Computed values

Crystal	Symmetry	System	Method	Remark	Result	measured
B1 LiF	-	P = 3 GPa	PBEsol	-	orientation-averaged phonon thermal conductivity at room temperature 18.75 W/m·K; average κ$_L$ at room temperature (isotopically pure) 18.91 W/m·K	LiF (Fm-3m) at ambient pressure: thermal conductivity 0.113 W/(cm K), or 11.3 W/(m K) (single crystal, at 273 or 293 K)
Ca$_2$Zr$_2$S$_5$ (calcium zirconium sulfide)	P$\bar{3}$m1, trigonal	-	r2SCAN	-	cell volume per atom 21.8 Å³ per atom	-
Na$_2$LuBiS$_4$ (sodium lutetium bismuth sulfide)	P2/m, monoclinic	-	r2SCAN+rVV10	-	ρ$_{calc}$ 5.17 g/cm^3; energy relative to competing phases 6 meV/atom; cohesion energy 4.20 eV per atom	-
CuPdCr$_4$S$_8$ (copper palladium chromium sulfide)	F$\bar{4}$3m, cubic	-	r2SCAN	-	cell volume per atom 17.4 Å³ per atom	-
HfSiS	P4/nmm, tetragonal	-	PET-OMAD-S (machine-learned potential)	-	K$_0$ 136 GPa	-
NaCu$_6$As$_3$ (sodium copper arsenide)	Cm, monoclinic	-	r2SCAN	-	cell volume per atom 17.1 Å³ per atom	-
rock-salt NiO	-	-	r2SCAN+U	-	net magnetization 0.00 T; lowest energy among non-FM spin configurations, referenced to FM -110 meV per magnetic atom	-
K$_3$Ta$_3$O$_{12}$B$_2$	P$\bar{6}$2m, hexagonal	-	HSE06	-	calculated band-gap energy 4.23 eV	band gap 4.0 eV (powder, polymerisable complex gel synthesis)
defect chalcopyrite Al$_2$ZnSe$_4$	-	fixed CdAl$_2$Se$_4$ cell	PET-OMAD-S (machine-learned potential)	-	single-crystal elastic constant C44 31.63 GPa; Hill-averaged Poisson ratio 0.191; polycrystalline longitudinal elastic wave velocity v$_l$ 3.925 km/s; polycrystalline shear wave velocity 2.426 km/s; Debye temperature from elastic wave velocities 271.4 K	-
T2-Al$_2$MgC$_2$	-	ε_[11$\bar{2}$0] = -3%, uniaxial	HSE06@PBE	-	calculated min. direct gap 3.661 eV	-
cubic BAs	F$\bar{4}$3m, cubic	(111) plane strained biaxially by +0.8%	optB88-vdW	-	cell volume per atom 14.2 Å³ per atom	unstrained BAs (F-43m): volume 13.63 Å³/atom (diffraction)
intermetallic ScAl$_2$Rh	P4/mmm, tetragonal	-	PBEsol	-	cell volume per atom 15.8 Å³ per atom	-
intermetallic WNb	Pm$\bar{3}$m, cubic	-	PBEsol	-	λ 0.258; electronic mean free path at room temperature 17.57 nm	-
TaOF$_3$	Imm2, orthorhombic	-	r2SCAN+rVV10	without LO-TO splitting	top zone-centre optical mode 655 1/cm	-
intermetallic LaRu$_4$Ir$_4$Ga$_8$	I4/mmm, tetragonal	-	r2SCAN	-	cohesion energy 5.25 eV per atom; density of states at the Fermi energy 0.505 per eV per atom	-
C40 VSi$_2$	-	-	PBE	-	K$_0$ 175 GPa	bulk modulus 167.2 GPa (single crystal, Hill average of measured single-crystal elastic constants)
LiI	Fm-3m	-	PBEsol	-	Hill-averaged Poisson ratio 0.228; polycrystalline longitudinal elastic wave velocity v$_l$ 3.147 km/s; polycrystalline shear wave velocity 1.867 km/s; Debye temperature from elastic wave velocities 208.6 K	Poisson's ratio 0.264 (single crystal, 300 K), longitudinal speed of sound 2.85 km/s (298 K), transverse speed of sound 1.608 km/s (isotropic speed), Debye temperature 177 K (NaCl structure, 298 K, from elastic constants, from room-temperature elastic constants)
ordered Ge$_{0.5}$Si$_{0.5}$C	P$\bar{4}$m2, tetragonal	ε_[001] = +1%, uniaxial	PBEsol	-	average strain perpendicular to the loading direction -0.254 %	-
zinc-blende BP	F$\bar{4}$3m, cubic	(001) plane strained biaxially by -3%	PBEsol	-	softest optical mode frequency at q = 0 (negative if unstable) 847.6 1/cm; direction-averaged optical dielectric constant 9.339; long-wavelength index of refraction (isotropic average) 3.056; birefringence n$_∥$ − n$_⊥$ relative to the optic axis 0.112	unstrained BP (F-43m): electronic permittivity 7.8 (300 K), refractive index 3.34 (at 458 nm, 298 K, Brewster angle)
K$_2$Co$_2$O$_5$ (potassium cobalt oxide)	Aea2, orthorhombic	-	r2SCAN+U	-	formation energy per atom -1.18 eV per atom	-
La2CdO4	C2/m	-	r2SCAN	-	net magnetic moment μ 0.00 μB per atom	-
TaRuCN	P3m1	-	BLYP	doubtful: this method may have relaxed the cell to another structure than the given one	formation energy per atom -0.18 eV per atom	-
intermetallic VRu$_5$Co$_4$	P4/mmm, tetragonal	-	PET-OMat-S (machine-learned potential)	-	formation energy per atom 0.19 eV per atom	-
Li$_3$FeH$_5$ (lithium iron hydride)	Imm2, orthorhombic	-	r2SCAN	-	ρ$_{calc}$ 1.98 g/cm^3; energy relative to competing phases 56 meV/atom; cohesion energy 2.65 eV per atom	-